Simulation summary

GGA-PBEsol gives BaFeSi4O10 in P4/ncc a G (polycrystalline average) of 27.1 GPa, an effective isotropic Young modulus Y of 73.6 GPa, an aggregate Poisson's ratio of 0.360, a second-order elastic constant C11 of 159 GPa, a second-order elastic constant C12 of 91.6 GPa and a second-order elastic constant C13 of 60.4 GPa.
GGA-PBEsol gives tetragonal Mg₄Mn₄Si₃Ge in I4mm, no. 107 (remark: not the ground state) a volume per atom of 15.2 Å^3/atom.
r²SCAN gives a Sc atom occupying a Hf lattice site (3-fold site) in orthorhombic Hf₅Co₂Sb in Fmmm, no. 69 (substitution level 1/20) a ΔE_sub of -0.15 eV.
r2SCAN+D4 gives orthorhombic In₂O₃ in Pbcn, no. 60 (ε_[010] = +0.75%, uniaxial) (remark: without LO-TO splitting) a highest optical phonon frequency at Γ of 622 cm^-1. As measured, unstrained In2O3 (cubic bixbyite, Ia-3) has a highest zone-centre phonon of 628 cm⁻¹ (powder, 300 K, Raman scattering).
PET-OMat-S (machine-learned potential) gives tetragonal Ba₃LaAu₄ in P4/mmm, no. 123 a bulk modulus of 37 GPa.
PET-OMat-S (machine-learned potential) predicts that rhombohedral CsLuSTe in R3m, no. 160 has a second-order elastic constant C44 of 20.31 GPa, a Voigt-Reuss-Hill Poisson ratio ν_VRH of 0.247, a vL (polycrystal) of 3.251 km s⁻¹, a transverse wave speed cT in a polycrystalline solid of 1.885 km s⁻¹ and a Debye temperature from elastic wave velocities of 194.0 K.
r²SCAN gives orthorhombic Sc₂Rh₂In in Immm, no. 71 a main component Vzz of the EFG tensor at In of 23.7 ×10²¹ V/m², an EFG asymmetry parameter η at the In site of 0.62, a magnitude of the In quadrupole coupling constant of 442 MHz and a frequency of the uppermost In NQR line of 71.4 MHz.
PET-OMAD-S+D3(BJ) (machine-learned potential) gives KNa2InCl6 in R-3 (remark: without LO-TO splitting) a highest optical phonon frequency at Γ of 281 cm^-1.